compound	space group	case	method	remark	result	measured
sodalite-type Mg4P6N12S	-	valence-band holes	HSE06 + spin-orbit coupling	The holes are so heavy that they may hop rather than move in bands, which the calculation assumes	thermoelectric power at 300 K and a carrier density of 1e+18 cm⁻³ 804 μV K⁻¹; thermoelectric power at 300 K and a carrier density of 1e+19 cm⁻³ 606 μV K⁻¹; thermoelectric power at 300 K and a carrier density of 1e+20 cm⁻³ 408 μV K⁻¹; thermoelectric power at 300 K and a carrier density of 1e+21 cm⁻³ 211 μV K⁻¹	-
VCr2CeO6	R3	-	r2SCAN+U	-	magnetic polarization J 0.32 T	-
zircon-type ZrSiO4	-	H_i–V_O pair	HSE06	-	binding energy Eb (positive if bound) for V_O (q = +2) + H_i (q = +1) → (V_O–H_i) (q = +3) -0.13 eV; binding energy Eb (positive if bound) for V_O (q = 0) + H_i (q = -1) → (V_O–H_i) (q = -1) 0.64 eV; binding energy Eb (positive if bound) for V_O (q = -1) + H_i (q = -1) → (V_O–H_i) (q = -2) 0.96 eV; binding energy Eb (positive if bound) for V_O (q = -2) + H_i (q = -1) → (V_O–H_i) (q = -3) 0.76 eV	-
interface between NbAl3 and GaAs(100)	-	-	r2SCAN with HSE06 band edges	this method failed its lab check	n-type Schottky barrier 0.27 eV; p-type Schottky barrier 0.96 eV	-
GaRh4Ge3	R3	-	r2SCAN	-	B0 145 GPa	-
lanthanum zirconium oxide	C2/m	-	PBEsol	-	formation energy per atom -3.4 eV atom⁻¹	La2Zr2O7 (Fd-3m): formation enthalpy = -4102 kJ/mol, or -3.865 eV/atom (powder, 298 K, high-temperature oxide melt drop solution calorimetry)
RaGd2CoO5	Immm	-	r2SCAN+U	-	energy separation to the next valence band of the same spin 0.17 eV	-
Ca2Co3Ag	R-3m	-	PBEsol	-	formation energy per atom 0.1 eV atom⁻¹	-
Bi2Sr2O2Se3	C2/m	n-type carriers	r2SCAN + spin-orbit coupling	The undoped crystal's own electrons and holes change the coefficient by 10 μV/K or more up to 10¹⁸ per cm³ at 900 K, and the second set's often at heavier doping and lower temperature too. Those values hang on the gap, and on giving electrons and holes the same relaxation time. r2SCAN usually makes a gap too narrow. HSE06 gives these bands a gap of 1.24 eV	thermoelectric power at 300 K and a carrier density of 1e+18 cm⁻³ -558 μV K⁻¹; thermoelectric power at 300 K and a carrier density of 1e+19 cm⁻³ -360 μV K⁻¹; thermoelectric power at 300 K and a carrier density of 1e+20 cm⁻³ -169 μV K⁻¹; thermoelectric power at 300 K and a carrier density of 1e+21 cm⁻³ -28 μV K⁻¹	-
SnCu2NaF8	Cmmm	-	r2SCAN	-	magnetic polarization J 0.073 T; spin polarisation at the Fermi level -100 %	-
PbRhTiLi	F-43m	on the lattice of LiZrRhPb	DD-r2SCANH	-	calculated energy gap 1.2 eV	-
Al2NiZr	Cmcm	-	r2SCAN	-	formation energy per atom -0.7 eV atom⁻¹	-
NaRb2BP2	C2/m	-	r2SCAN+rVV10	-	E_above_hull 0.0 meV atom⁻¹; cohesive energy per atom 3.23 eV atom⁻¹; ρ_calc 2.57 g/cc	-
YSr2KBr8	P2/m	-	r2SCAN+rVV10	-	m*_DOS (electrons) 12 m₀; effective density of states in the conduction band at 300 K 1e+21 cm^-3; ΔE to next CB 0.00 eV; effective mass of holes 15 m₀; hole DOS effective mass 11 m₀; NV (300 K) 9.6e+20 cm^-3	-
C8H10N2OS	P-1	-	r2SCAN+rVV10	-	shear modulus of elasticity 5.9 GPa; Young's modulus E 15.6 GPa; Poisson's ratio 0.33; ρ_calc 1.44 g/cc; K 13.0 GPa; universal anisotropic index 4.8	-
MoTiCa2O6	P2_1/c	-	r2SCAN+U	-	average partial charge on calcium by Bader partitioning 1.60 e; average partial charge on titanium by Bader partitioning 2.37 e; average partial charge on molybdenum by Bader partitioning 2.35 e; average partial charge on oxygen by Bader partitioning -1.32 e	-
Te2As2S	-	2D form	r2SCAN	doubtful: the k-points may have missed a band edge, or a crossing of bands	IP 5.4 eV	-
ThTe3 in bilayer form	-	-	r2SCAN+rVV10	-	normal interface stiffness (Knn) 38.6 GPa/nm; interlayer sliding stiffness 11.9 GPa/nm; vertical separation Δz from the lower layer's top atom to the upper layer's bottom atom 3.29 Å	-
Fm-3m ZrO2(110), distorted by relaxation, on Fm-3m Ag(110)	-	-	r2SCAN+rVV10	an idealized interface; this method failed its lab check	frozen-ion A/C of the interface 1.6 m²/F; excess equivalent oxide thickness Δteq at fixed ionic positions 0.5 Å	-
film of P6/mmm FeSn(0001) on P-3m1 CaI2(0001)	-	-	r2SCAN+rVV10	-	shortest interfacial contact distance 3.50 Å; interface dipole barrier 0.448 eV	-
InPt4Sc3	Pmma	-	r2SCAN	-	average partial charge on scandium by Bader partitioning 1.69 e; average partial charge on platinum by Bader partitioning -1.44 e; average partial charge on indium by Bader partitioning 0.68 e	-
diantimony triselenide	R-3c	-	HSE06 + spin-orbit coupling	-	intrinsic Saa(300 K) 4 μV K⁻¹; intrinsic Saa(600 K) 17 μV K⁻¹; intrinsic Saa(900 K) 23 μV K⁻¹; undoped thermopower at 300 K with ∇T along c -193 μV K⁻¹; undoped thermopower at 600 K with ∇T along c -164 μV K⁻¹; undoped thermopower at 900 K with ∇T along c -141 μV K⁻¹	-
BaCaGa4O8	Imm2	Mg on Ga's site	r2SCAN with HSE06 band edges	-	300 K emission peak width (FWHM) for capture of a CBM electron by the 0 charge state 0.75 eV	-
(110) ZnBa2Sb2 surface	Ibam	top layer Ba, then Sb, from the bulk band edges	HSE06	-	E_vac − E_CBM 1.9 eV	-